{"compound": "KCaCrBr6", "space_group": "P-31c", "method": "r2SCAN+U+rVV10", "average Bader charge of K [e]": 0.85, "average Bader charge of Ca [e]": 1.56, "average Bader charge of Cr [e]": 1.52, "average Bader charge of Br [e]": -0.66}
{"compound": "DyAl3(BO3)4", "space_group": "#155", "method": "r2SCAN meta-GGA", "electron occupation of the 5d subshell per dysprosium atom": 1.1, "DOS-weighted average of E − E_VBM over occupied Dy 5d states [eV]": -3.14, "electron occupation of the 3p subshell per aluminum atom": 0.7, "DOS-weighted average of E − E_VBM over occupied Al 3p states [eV]": -4.47, "electron occupation of the 2p subshell per boron atom": 1.0, "DOS-weighted average of E − E_VBM over occupied B 2p states [eV]": -4.72}
{"compound": "γ-MnO2", "space_group": "#12", "method": "r2SCAN+U and HSE06", "high-frequency relative permittivity": 7.53, "lattice contribution to the static dielectric constant": 8.99, "refr. index": 2.74, "double refraction": 0.517, "electronic zero-frequency reflectivity R(0)": 0.217, "electronic polarizability volume [Å³ per formula unit]": 4.76, "expt.": "MnO2 (phase not stated): refractive index 2.4"}
{"compound": "Mg3Cd3Se5Te", "space_group": "#156", "system": "-1.6% strain applied along the [0001] axis", "method": "HSE06 hybrid DFT", "lowest optical phonon frequency at Γ (imaginary shown as negative) [cm-1]": 23.35}
{"compound": "BiCoRuO6", "space_group": "#149", "method": "r2SCAN+U", "unscreened free-electron (Drude) plasma energy [eV]": 1.63, "energy of the lowest plasmon mode [eV]": 10.25, "percentage of solar radiation absorbed by an opaque slab [%]": 67, "visible transmittance T_vis at a film thickness of 10 nm [%]": 59, "spectral extent of optical hyperbolicity [eV]": 0.00, "average interband dielectric loss factor ε″ over the 800–2500 nm band": 12}
{"compound": "Cu2ZnGeTeS3", "space_group": "#8", "method": "r2SCAN meta-GGA", "bulk/shear modulus ratio": 2.20, "longitudinal elastic wave velocity (vl) [km s⁻¹]": 4.86, "S-wave velocity VS [km s⁻¹]": 2.59, "mean sound velocity vm [km s⁻¹]": 2.89, "Debye characteristic temperature [K]": 315, "minimum lattice thermal conductivity [W/(m·K)]": 0.75}
{"compound": "AgCu2PS4", "space_group": "#31", "system": "+0.8% strain applied along the [010] axis", "method": "r2SCAN meta-GGA", "longest Cu–neighbour distance in the first coordination sphere [Å]": 2.315, "mean strain normal to the load axis [%]": -0.250}
{"compound": "wurtzite-stannite Cu2HgGeS4", "space_group": "#31", "method": "HSE06 hybrid DFT", "calculated band gap Eg [eV]": 1.19, "expt.": "band gap 1.6 eV (high-temperature orthorhombic)"}
{"compound": "CaLaFeVO6", "space_group": "Pc", "method": "r2SCAN+U", "elastic stiffness constant C44 [GPa]": 95.9, "elastic stiffness constant C55 [GPa]": 93.0, "elastic stiffness constant C66 [GPa]": 75.8, "elastic stiffness constant C15 [GPa]": -12.2, "elastic stiffness constant C25 [GPa]": -0.9, "elastic stiffness constant C35 [GPa]": 1.1}
{"compound": "RbIn4", "space_group": "I4/mmm", "method": "r2SCAN meta-GGA", "elastic stiffness constant C11 [GPa]": 46.8, "elastic stiffness constant C12 [GPa]": 19.1, "elastic stiffness constant C13 [GPa]": 21.3, "elastic stiffness constant C33 [GPa]": 62.6, "elastic stiffness constant C44 [GPa]": 13.3, "elastic stiffness constant C66 [GPa]": 16.5}
{"compound": "hexagonal Ta4AlC3(0001) grown on cubic CuI(111)A", "method": "r2SCAN+rVV10", "remark": "this method failed a lab check: work of separation", "work of separation (WoS) [J/m²]": 1.79}
{"compound": "FeSb2", "space_group": "#58", "method": "PBEsol+DMFT at 600 K with a fixed double counting, paramagnetic", "DMFT-calculated electronic gap of the paramagnet [eV]": 0.0, "effective mass enhancement from dynamical mean-field theory": 2.47, "DMFT Sommerfeld coefficient per mole of formula units [mJ/(mol K²)]": 33.3, "maximum DMFT instantaneous local moment √⟨m_z²⟩ [μ_B]": 1.91, "DMFT local moment m_loc on long timescales [μ_B]": 1.04, "expt.": "band gap 0.03 eV (single crystal, thermally activated resistivity)"}
{"compound": "CoTi(PO4)2", "space_group": "#1", "method": "r2SCAN+U", "electron density-of-states effective mass [m₀]": 11, "conduction band effective density of states Nc at room temperature [cm^-3]": 9.1e+20, "energy distance to the next-lowest conduction band with the same spin orientation [eV]": 0.10, "energy offset to the CBM of the other spin channel [eV]": 0.00, "valence-band density-of-states effective mass [m₀]": 13, "effective density of states in the valence band at room temperature [cm^-3]": 1.2e+21}
{"compound": "CsAsH", "space_group": "#12", "method": "PET-OMAD-S (machine-learned potential)", "arithmetic mean of the Voigt and Reuss shear moduli [GPa]": 6.46, "polycrystalline Young's modulus (Hill) [GPa]": 15.82, "polycrystalline Poisson's ratio ν (Hill average)": 0.225, "speed of sound (longitudinal, polycrystalline) [km s⁻¹]": 2.103, "S-wave velocity of the polycrystalline material [km s⁻¹]": 1.253, "Debye temperature from elastic constants [K]": 135.8}
{"compound": "Zn2Mo3O8", "space_group": "#186", "system": "Zn 2p3/2 level", "method": "HSE06 hybrid DFT", "binding energy relative to the valence band maximum [eV]": 1017.16}
{"compound": "C5H8LiNO4", "space_group": "#1", "method": "r2SCAN+rVV10 shifted to the HSE06 gap", "long-wavelength index of refraction": 1.61, "high-frequency relative permittivity": 2.58, "refractive index at 589 nm": 1.62, "birefringence in the long-wavelength limit": 0.066, "birefringence at 589 nm": 0.070, "Abbe number": 64}
{"compound": "TaO2", "space_group": "I41/a", "method": "r2SCAN with spin–orbit coupling", "remark": "The undoped crystal's own electrons and holes change the coefficient by 10 μV/K or more up to 10¹⁸ per cm³ at 300 K, up to 10²⁰ at 600 K and up to 10²⁰ at 900 K, and the second set's often at heavier doping and lower temperature too. Those values, of which some even have their sign reversed, hang on the gap, and on giving electrons and holes the same relaxation time. r2SCAN usually makes a gap too narrow. HSE06 gives these bands a gap of 1.07 eV", "intrinsic Seebeck coefficient at room temperature [μV/K]": -456, "intrinsic Seebeck coefficient at 600 K [μV/K]": -293, "intrinsic Seebeck coefficient at 900 K [μV/K]": -241}
{"compound": "Ba2Pd3In4Sn", "space_group": "#115", "method": "r2SCAN meta-GGA", "partial DOS of Ba 5d states at EF per eV and Ba atom": 0.66, "partial DOS of Pd 4d states at EF per eV and Pd atom": 0.23, "partial DOS of In 5s states at EF per eV and In atom": 0.060, "partial DOS of In 5p states at EF per eV and In atom": 0.74, "partial DOS of Sn 5s states at EF per eV and Sn atom": 0.054, "partial DOS of Sn 5p states at EF per eV and Sn atom": 0.22}
{"compound": "Cd7Se5Te2", "space_group": "#160", "method": "r2SCAN meta-GGA", "calculated band gap Eg [eV]": 0.53}
{"compound": "Y3CoPd", "space_group": "#11", "method": "r2SCAN meta-GGA", "average Bader charge of Y [e]": 1.34, "average Bader charge of Co [e]": -1.52, "average Bader charge of Pd [e]": -2.50}
{"compound": "tetragonal AgGaS2", "system": "S_Ga defect, in the growth limit that most favours this defect", "method": "r2SCAN with HSE06 band edges", "formation energy E_f of the defect with charge +2 for a Fermi level at the top of the valence band [eV]": 2.14, "formation energy E_f of the defect with charge +1 for a Fermi level at the top of the valence band [eV]": 1.76, "formation energy E_f of the defect with charge 0 for a Fermi level at the top of the valence band [eV]": 2.33, "formation energy E_f of the defect with charge -1 for a Fermi level at the top of the valence band [eV]": 3.45}
{"compound": "InTe2O5F", "space_group": "#20", "method": "r2SCAN meta-GGA", "elastic stiffness constant C44 [GPa]": 30.0, "elastic stiffness constant C55 [GPa]": 26.6, "elastic stiffness constant C66 [GPa]": 41.2}
{"compound": "ordered Sr0.5Ca0.5Pd", "space_group": "#123", "method": "r2SCAN meta-GGA", "L* value": 83, "a*": -1, "CIE b*": 14, "C*ab": 14}
{"compound": "C14H15BrO", "space_group": "#4", "method": "r2SCAN+rVV10", "bulk/shear modulus ratio": 3.05, "longitudinal elastic wave velocity (vl) [km s⁻¹]": 3.39, "S-wave velocity VS [km s⁻¹]": 1.62, "mean sound velocity vm [km s⁻¹]": 1.82, "Debye characteristic temperature [K]": 257, "minimum lattice thermal conductivity [W/(m·K)]": 0.83}